1. rhombohedral Bi$_{3}$O$_{3}$S [#148], holes: HSE06 + spin-orbit coupling S at carrier concentration 1e+18 cm⁻³ and T = 900 K 1 uV/K, S at carrier concentration 1e+19 cm⁻³ and T = 900 K 1 uV/K, S at carrier concentration 1e+20 cm⁻³ and T = 900 K 2 uV/K, S at carrier concentration 1e+21 cm⁻³ and T = 900 K 13 uV/K
2. tetragonal chromium tin iridium oxide (CrSnIrO$_{6}$) [#102]: r²SCAN+U elastic constant C$_{11}$ 281 GPa, elastic constant C$_{12}$ 202 GPa, elastic constant C$_{13}$ 161 GPa, elastic constant C$_{33}$ 480 GPa, elastic constant C$_{44}$ 115 GPa, elastic constant C$_{66}$ 213 GPa
3. hexagonal yttrium rhodium tin arsenide (Y$_{3}$Rh$_{9}$Sn$_{3}$As$_{2}$) [#189]: r2SCAN Sn 5p orbital occupancy per atom 2.6, tin 5p band centre (filled states only, Fermi level at zero) -3.82 eV, As 4s orbital occupancy per atom 1.5, arsenic 4s band centre (filled states only, Fermi level at zero) -12.96 eV, As 4p orbital occupancy per atom 3.4, arsenic 4p band centre (filled states only, Fermi level at zero) -5.41 eV
4. monoclinic C$_{14}$H$_{21}$BrO$_{3}$ [#4]: r²SCAN+rVV10 calculated smallest direct gap 4.49 eV
5. C8H7NO3S [P21/m]: r²SCAN+rVV10 elastic constant C$_{11}$ 13.4 GPa, elastic constant C$_{12}$ 7.8 GPa, elastic constant C$_{13}$ 7.9 GPa, elastic constant C$_{22}$ 19.9 GPa, elastic constant C$_{23}$ 5.9 GPa, elastic constant C$_{33}$ 25.8 GPa
6. orthorhombic lanthanum bismuth oxide (LaBiO$_{3}$) [#62]: r²SCAN shifted to the HSE06 gap + spin-orbit coupling n$_{a}$(589 nm) 2.24, refractive index n$_{b}$ at 589 nm 2.29, refractive index along the c axis at 589 nm 2.35
7. orthorhombic Cs$_{2}$KRbAu$_{4}$Se$_{4}$ [#44]: MACE-MPA-0 (machine-learned potential) (remark: doubtful: it relaxed to a cell whose proportions differ from the given one's by over 8%) mean atomic volume 37.9 A^3/atom
8. tetragonal La$_{4}$CoFeTi$_{2}$Ge$_{2}$N$_{6}$ [#115]: PBEsol formation energy -1.29 eV atom⁻¹
9. rhombohedral La$_{2}$OSeF$_{2}$ [#166]: HSE06 formation energy -3.63 eV atom⁻¹
10. FrAgF4 [Immm]: r2SCAN minimum Ag–F interatomic distance 1.92 Å, minimum Fr–F interatomic distance 3.02 Å
11. rhombohedral intermetallic Mo$_{2}$CoPtAl$_{8}$ [#146]: r2SCAN lattice parameter a 4.881 Å, unit-cell edge length c 25.48 Å, volumetric mass density 6.271 g/cm^3, average nearest-neighbor distance ⟨d$_{NN}$⟩ 2.591 Å, shortest Al–neighbor distance in the first coordination shell 2.506 Å, first-shell Al bond distance (max.) 2.911 Å
12. Sr2RuN3 [C2/c]: r2SCAN average QTAIM atomic volume of Sr 17.2 Å3, average QTAIM atomic volume of Ru 14.0 Å3, average QTAIM atomic volume of N 15.8 Å3
13. tetragonal TeO [#131], (100) slab: r2SCAN (remark: perhaps lowered by a distortion) surface energy per unit area 0.00 J m⁻²
14. tetragonal intermetallic Cr$_{4}$Rh$_{4}$Ir$_{5}$ [#87]: r2SCAN EFG tensor eigenvalue V$_{zz}$ for Cr -0.68 ×10²¹ V/m², chromium electric field gradient (EFG) asymmetry parameter 0.79, magnitude of the Cr quadrupole coupling constant 2.45 MHz, highest pure quadrupole resonance frequency of chromium 1.35 MHz, EFG tensor eigenvalue V$_{zz}$ for Rh 1.59 ×10²¹ V/m²
15. tetragonal strontium nickel silver germanide (SrNiAgGe) [#129]: r2SCAN mean net atomic charge of Sr from Bader analysis 1.36 e, mean net atomic charge of Ni from Bader analysis -0.28 e, mean net atomic charge of Ag from Bader analysis -0.46 e, mean net atomic charge of Ge from Bader analysis -0.62 e
16. KDyS$_{2}$(10$\bar{1}$1) [R$\bar{3}$m]/Cu$_{3}$AsS$_{4}$(110) [Pmn2$_{1}$] junction: r²SCAN+rVV10 W$_{sep}$ 0.560 J m⁻², shortest distance across the interface 2.23 Å, interface dipole barrier -1.29 eV
17. titanium dioxide (110) [P4$_{2}$/mnm] covered by zinc chloride (010) [Pna2$_{1}$]: r²SCAN+rVV10 with HSE06 band edges valence band offset ΔE$_{v}$ (positive if lower in TiO$_{2}$) -0.0392 eV, conduction band offset ΔE$_{c}$ (positive if lower in TiO$_{2}$) 2.15 eV
18. monoclinic sodium aluminum vanadium oxide (Na$_{2}$AlVO$_{4}$) [#10]: PBEsol (remark: not the ground state) mean atomic volume 9.9 A^3/atom
19. Hf4AlSnC2 [P-6m2]: PBEsol + spin-orbit coupling plasma energy ħω_p 4.0 eV, v$_{F}$,rms 0.59 ×10⁶ m/s, electronic density of states N(E$_{F}$) for both spin directions 0.29 per eV per atom, electron-phonon coupling strength 0.25, transport electron-phonon coupling constant 0.26, phonon energy at 50% of the integrated transport EPC strength λ$_{tr}$ 18 meV
20. Bi3Se3O2 [I4/mmm]: GAM electron effective mass m* 0.19 m_e
21. Cu2InBS4 [I-4]: r2SCAN (remark: signs depend on the cell's orientation) clamped-ion electro-optic coefficient r$_{51}$ 3.31 pm/V, clamped-ion electro-optic coefficient r$_{13}$ 3.37 pm/V, clamped-ion electro-optic coefficient r$_{41}$ 0.04 pm/V, clamped-ion electro-optic coefficient r$_{63}$ 0.04 pm/V
22. La6N3S4Br [Pnma]: r2SCAN mean atomic volume 24.0 A^3/atom [measured: volume = 23.52 Å³/atom (diffraction)]
23. Aurivillius-phase CaBi$_{2}$Ta$_{2}$O$_{9}$ [#36]: r²SCAN shifted to the HSE06 gap direct optical absorption onset E$_{onset}$ at 1 μm⁻¹ 4.75 eV, calculated E$_{onset}$ − E$_{g}$ 0.48 eV, direct optical absorption onset E$_{onset}$ at 10 μm⁻¹ 5.21 eV, α$_{dir}$(589 nm) 0.00 per μm, theoretical maximum power conversion efficiency of a 0.5 μm thick solar cell from direct absorption 0.0 %
24. Ca2MgSe3 [Immm]: MACE-MPA-0 (machine-learned potential) mean atomic volume 24.8 A^3/atom
25. monoclinic lithium dysprosium holmium selenide (Li$_{3}$Dy$_{2}$HoSe$_{6}$) [#12]: HSE06 (remark: 4f levels left out) calculated band gap E$_{g}$ 2.36 eV
26. trigonal GaAlSeS [#156], -3% equibiaxial strain in (0001), other strain components zero: r²SCAN+D3(BJ) strain energy per atom 20.24 meV per atom, direction-averaged in-plane stress σ$_{ip}$ (positive for tension) -4.869 GPa
27. Y6Ir2Te3Se [C2/m]: r²SCAN+rVV10 Im ε$_{inter}$ at ħω = 3 eV 12, Im ε$_{inter}$ at ħω = 5 eV 11
28. tetragonal intermetallic Ta$_{8}$W [#139]: r2SCAN Im ε$_{inter}$ at ħω = 3 eV 16, Im ε$_{inter}$ at ħω = 5 eV 14
29. cubic perovskite CsSnCl$_{3}$: HSEsol formation energy -1.52 eV atom⁻¹
30. triclinic copper platinum oxide (Cu$_{3}$PtO$_{6}$) [#1]: r²SCAN+U Fermi-level DOS including spin-orbit effects 0.22 per eV per atom
31. orthorhombic intermetallic AgAu$_{5}$Zn$_{2}$ [#71]: r2SCAN average QTAIM atomic volume of Ag 17.2 Å3, average QTAIM atomic volume of Au 18.7 Å3, average QTAIM atomic volume of Zn 12.2 Å3
32. tetragonal intermetallic Zr$_{4}$TiRh$_{5}$ [#123]: r2SCAN formation energy -0.78 eV atom⁻¹